* orthorhombic AuTlSe [Cmcm, no. 63]: HSE volume per atom 31 Å^3/atom
* tetragonal Rh3CoSi8 [P422, no. 89]: HSE volume per atom 13 Å^3/atom
* tetragonal In2GeSe [I-42d, no. 122]: HSE volume per atom 30 Å^3/atom
* trigonal Ca2SrAs2 [P-3m1, no. 164]: HSE volume per atom 31 Å^3/atom
* monoclinic PaMn2F11 [C2/c, no. 15]: r2SCAN+U volume per atom 14 Å^3/atom
* tetragonal BiCa4PO [P4/nmm, no. 129], nonmagnetic calculation: r2SCAN+rVV10 volume per atom 24 Å^3/atom
* Mg2TaRh5B2 [P4/mbm]: r²SCAN volume per atom 13 Å^3/atom
* monoclinic Pt2Y6S [P21/c, no. 14]: r²SCAN volume per atom 26 Å^3/atom
* monoclinic Sr5BaS2Se4 [Cm, no. 8]: HSE volume per atom 31 Å^3/atom
* orthorhombic Zr3Sr4O10 [Pbca, no. 61]: r²SCAN volume per atom 15 Å^3/atom
* monoclinic Ge13SiC2 [Cm, no. 8], -3% [001] uniaxial strain: r2SCAN+D3(BJ)-ATM volume per atom 19 Å^3/atom
* Hf2In2N [R-3m], at 4 GPa: PET-OMAD-S (machine-learned potential) volume per atom 18 Å^3/atom
* rhombohedral AgY2SiAs [R3m, no. 160]: r²SCAN volume per atom 23 Å^3/atom
* C15 Ir2La: BEEF-vdW volume per atom 20 Å^3/atom [experiment: volume = 18.92 Å³/atom (diffraction)]
* cubic Cu4IrTa [F-43m, no. 216]: GGA-PBEsol volume per atom 12 Å^3/atom
* orthorhombic Al3Ag4 [Immm, no. 71], -2% equibiaxial strain in (001): PET-MAD-S 1.6 (machine-learned potential) volume per atom 16 Å^3/atom
* hexagonal PdFeS2 [P-6m2, no. 187], at 4 gigapascals: HSE (remark: doubtful) volume per atom 16 Å^3/atom
* Li2CdSiS3Te [Cm]: GGA-PBEsol volume per atom 22 Å^3/atom
* AuNiF6 [P3]: GGA-PBEsol volume per atom 13 Å^3/atom
* rhombohedral Au2PdLa [R3m, no. 160]: optB88-vdW volume per atom 22 Å^3/atom
* Ca3Au8Ga3 [C2/m]: r²SCAN volume per atom 20 Å^3/atom
* tetragonal Zn4CoBa2 [I4/mmm, no. 139]: r²SCAN volume per atom 27 Å^3/atom
* LiFe(SO4)(OH) [P21/c]: r2SCAN+U volume per atom 10 Å^3/atom [experiment: volume = 10.15 Å³/atom (diffraction)]
* triclinic C26H28Cl2CuN4Se4 [P-1, no. 2]: r2SCAN+rVV10 volume per atom 11 Å^3/atom
* rhombohedral AlSi [R-3m, no. 166]: r²SCAN volume per atom 21 Å^3/atom
* tetragonal Tl2CuAgS4 [I-42m, no. 121]: HSE volume per atom 24 Å^3/atom
* monoclinic Bi3Ni2In4Ag2Sb [C2, no. 5]: MACE-MPA-0 (machine-learned potential) volume per atom 23 Å^3/atom
* orthorhombic Ba2OSe [Cmc21, no. 36]: r2SCAN+rVV10 volume per atom 32 Å^3/atom
* tetragonal IrNiYGe2 [P4/nmm, no. 129]: r²SCAN volume per atom 17 Å^3/atom
* monoclinic Bi3Ba2 [C2/m, no. 12]: optB88-vdW volume per atom 41 Å^3/atom [experiment: Bi3Ba2 (Immm): volume = 38.43 Å³/atom (293 K, diffraction)]
* monoclinic NiNbRbS3 [P21/m, no. 11]: r²SCAN volume per atom 22 Å^3/atom
* cubic Cr4MnCdSe8 [F-43m, no. 216]: r²SCAN volume per atom 22 Å^3/atom